First-principles data

DFT (PBEsol) run on HfNbCN (P4/mmm) finished: lowest optical-branch frequency at the BZ center (negative for an imaginary mode) = 174.6 cm⁻¹, mean linear expansion coefficient α at 300 K = 5.843 ppm/K, linear thermal expansion coefficient perpendicular to the c axis at 300 K = 5.514 ppm/K, c-axis coefficient of thermal expansion (CTE) at 300 K = 6.500 ppm/K, overall Grueneisen parameter (T = 300 K) = 1.849, Cp (300 K) = 77.72 J/(mol K)
DFT (r2SCAN) run on Ba₂Pt₄CuGa₃ (P4̄m2) finished: E_above_hull = 57 meV per atom, E_coh = 4.69 eV atom⁻¹, density of states at the Fermi energy = 0.44 per eV per atom, γ_band = 10.4 mJ/(mol K²), volumetric mass density = 10.7 g/cm^3, SOC-corrected formation energy = -0.733 eV atom⁻¹
DFT (r2SCAN) run on Pd₃Se (Immm) finished: E_above_hull = 117 meV per atom, E_coh = 3.80 eV atom⁻¹, density of states at the Fermi energy = 0.73 per eV per atom, γ_band = 6.88 mJ/(mol K²), volumetric mass density = 10.49 g/cm^3
DFT (r2SCAN) run on Hf₃Ni₂Ge₃ (Cmcm) finished: E_above_hull = 36 meV per atom, E_coh = 5.74 eV atom⁻¹, density of states at the Fermi energy = 0.44 per eV per atom, γ_band = 8.24 mJ/(mol K²), volumetric mass density = 11.38 g/cm^3, SOC-corrected formation energy = -0.738 eV atom⁻¹
PBEsol+DMFT run on ScCoBN (P4/nmm), (100) surface, 8.2 Å film finished: electronic heat capacity coefficient = 5.620 mJ/(mol K²)
DFT (r2SCAN) run on Ba2Mg3In4Ga (P-4m2) finished: E_above_hull = 64 meV per atom, E_coh = 2.56 eV atom⁻¹, density of states at the Fermi energy = 0.37 per eV per atom, γ_band = 8.7 mJ/(mol K²), volumetric mass density = 5.09 g/cm^3
r2SCAN+rVV10, harmonic run on Th3Sb2As2 (I213) finished: max. phonon freq. (r2SCAN) = 175 cm⁻¹, r2SCAN vibrational entropy at 298 K = 290.5 J/(mol K), r²SCAN minimum phonon frequency (negative if imaginary, otherwise set to 0) = 0 cm⁻¹, RMS displacement of Sb along one axis at 0 K (r2SCAN) = 0.0349 Å, Sb phonon band center from r2SCAN = 128 cm⁻¹, mean force constant of Sb (r2SCAN) = 126 N/m
PBEsol+DMFT run on IrRh₃ (Pm3̄m) finished: electronic heat capacity coefficient = 13.400 mJ/(mol K²)
PET-MAD, harmonic, on a structure that the potential relaxed and DFT didn't run on RuNF2 (P21/c) finished: first phononic band gap edge ratio from a machine-learned interatomic potential (upper/lower, 1 when there is no gap) = 1.08, zero-point energy from a machine-learned potential = 71.4 meV per atom, vibrational entropy at 298 K from a machine-learning potential = 74.8 J/(mol K)
PBEsol+DMFT run on TiMo₄ (I4/m) finished: electronic heat capacity coefficient = 7.815 mJ/(mol K²)
r2SCAN+U+rVV10 run on Mg₃CoCl₈ (R3̄m) finished: heat capacity at 50 K and constant volume = 61 J/(mol K), heat capacity at 100 K and constant volume = 162 J/(mol K), heat capacity at 200 K and constant volume = 248 J/(mol K), heat capacity at 298 K and constant volume = 275 J/(mol K), heat capacity at 600 K and constant volume = 293 J/(mol K), heat capacity at 1000 K and constant volume = 296 J/(mol K)
DFT (r2SCAN) run on Ir₂Cu₂Zn₅ (P1̄) finished: E_above_hull = 51 meV per atom, E_coh = 3.45 eV atom⁻¹, density of states at the Fermi energy = 0.27 per eV per atom, γ_band = 5.76 mJ/(mol K²), volumetric mass density = 11.71 g/cm^3, SOC-corrected formation energy = -0.178 eV atom⁻¹
DFT (r2SCAN) run on NaNd(SO₄)₂ (P1̄) finished: heat capacity at 50 K and constant volume = 43 J/(mol K), heat capacity at 100 K and constant volume = 101 J/(mol K), heat capacity at 200 K and constant volume = 161 J/(mol K), heat capacity at 298 K and constant volume = 198 J/(mol K), heat capacity at 600 K and constant volume = 258 J/(mol K), heat capacity at 1000 K and constant volume = 282 J/(mol K)
r2SCAN+rVV10 run on amorphous Al46Hf32Si22 oxide (remark: a learned potential made the glass) finished: S_vib at T = 300 K = 1.90 k_B per atom, energy of zero-point motion = 86.0 meV per atom
PBEsol+DMFT run on IrRh₅Co₄ (Cmmm) (remark: not the ground state) finished: electronic heat capacity coefficient = 82.14 mJ/(mol K²)
DFT (r2SCAN) run on Pd₅Au₂Al (I4/mmm) finished: E_above_hull = 9 meV per atom, E_coh = 4.24 eV atom⁻¹, density of states at the Fermi energy = 0.76 per eV per atom, γ_band = 14.24 mJ/(mol K²), volumetric mass density = 12.91 g/cm^3, SOC-corrected formation energy = -0.375 eV atom⁻¹
DFT (PBEsol) run on IrPd (P6̄m2) finished: lowest optical-branch frequency at the BZ center (negative for an imaginary mode) = 114.3 cm⁻¹, mean linear expansion coefficient α at 300 K = 8.515 ppm/K, linear thermal expansion coefficient perpendicular to the c axis at 300 K = 6.143 ppm/K, c-axis coefficient of thermal expansion (CTE) at 300 K = 13.26 ppm/K, overall Grueneisen parameter (T = 300 K) = 2.564, Cp (300 K) = 51.14 J/(mol K)
PBEsol+DMFT run on CaCo₂Ge₂ (I4/mmm) finished: electronic heat capacity coefficient = 6.000 mJ/(mol K²)
PBEsol+DMFT run on Co2SnGe2 (P-3m1) finished: electronic heat capacity coefficient = 12.255 mJ/(mol K²)
DFT (r2SCAN) run on YIrCuSi₂ (I4̄m2) finished: E_above_hull = 74 meV per atom, E_coh = 5.73 eV atom⁻¹, density of states at the Fermi energy = 0.53 per eV per atom, γ_band = 6.30 mJ/(mol K²), volumetric mass density = 8.28 g/cm^3, SOC-corrected formation energy = -0.826 eV atom⁻¹
PET-OMAD-S (machine-learned potential) run on ruthenium diselenide (RuSe2) (Pa3̄) finished: mean linear expansion coefficient α at 300 K = 8.326 ppm/K, overall Grueneisen parameter (T = 300 K) = 1.635, Cp (300 K) = 69.57 J/(mol K), 298.15 K entropy = 81.81 J/(mol K) [measured: linear thermal expansion coefficient = 8.87 10⁻⁶/K (powder, 298 K, X-ray diffraction), heat capacity = 69.96 J/(mol K) (powder, 298.15 K, adiabatic calorimetry), standard entropy = 80.8 J/(mol K) (298.15 K, adiabatic calorimetry)]
PBEsol+DMFT run on Mg₂NiGaO₆ (R3), fixed Mg₂PtGaO₆ cell finished: electronic heat capacity coefficient = 9.61 mJ/(mol K²)
DFT (r2SCAN) run on Sr2Pt3Ge (R-3m) finished: E_above_hull = 97 meV per atom, E_coh = 4.96 eV atom⁻¹, density of states at the Fermi energy = 0.50 per eV per atom, γ_band = 7.08 mJ/(mol K²), volumetric mass density = 11.54 g/cm^3, SOC-corrected formation energy = -0.841 eV atom⁻¹
DFT (r2SCAN) run on Y₆GaSe₂S₃ (C2/m) finished: E_above_hull = 10 meV per atom, E_coh = 5.42 eV atom⁻¹, density of states at the Fermi energy = 0.34 per eV per atom, γ_band = 9.7 mJ/(mol K²), volumetric mass density = 5.17 g/cm^3